Computed values

NiRb3O2 (P4_2/mnm)
functional: r2SCAN+rVV10
Bader partial charge averaged over Rb sites: 0.78 e
Bader partial charge averaged over Ni sites: 0.29 e
Bader partial charge averaged over O sites: -1.31 e

monolayer WS2/Co(10-10) interface
functional: r2SCAN+rVV10 with HSE06 band edges
remark: this method failed a lab check: a barrier's change between two contacts, against spectra
n-type Schottky barrier height: 0.707 eV
p-type Schottky barrier height: 1.36 eV

VOF2 (P1)
functional: r2SCAN+U
elastic constant C24: -24.5 GPa
elastic constant C25: 0.9 GPa
elastic constant C26: 5.6 GPa
elastic constant C34: 1.9 GPa
elastic constant C35: 3.6 GPa
elastic constant C36: 2.6 GPa

Ta7LaO19 (P-6c2)
functional: DFT-r2SCAN
effective mass of conduction electrons within the a–b plane: 4.3 m0
electron effective mass along [001]: 1.1 m0

Li2ZrTeO6 (R3)
functional: DFT-HSE06
calculated band gap: 4.99 eV
experiment: band gap 4.08 eV

AlNiLa3S7 (P6_3)
functional: DFT-r2SCAN
highest spin moment in any atom-centred sphere: 1.39 μ_B
average spin splitting within 1 eV below the valence band maximum: 0.015 eV
mean spin-splitting energy over the first 1 eV of the unoccupied bands: 0.007 eV
relative energy of the lowest-lying non-altermagnetic spin structure (lowest altermagnet taken as zero): 0.2 meV per magnetic atom

CoTbGeH2 (P6_3/mmc)
functional: DFT-PBEsol
B0: 124 GPa

YPt2Cu (P4/mmm), on the lattice of YPt2Pd
functional: DFT-r2SCAN
lowest optical phonon frequency at Γ (imaginary shown as negative): 43.71 cm-1
300 K lattice-scattering resistivity in the basal plane: 12.71 uOhm cm
c-axis electron-phonon resistivity at 300 K: 10.21 uOhm cm
electron-phonon coupling constant λ: 0.179
electronic mean free path at T = 300 K: 23.85 nm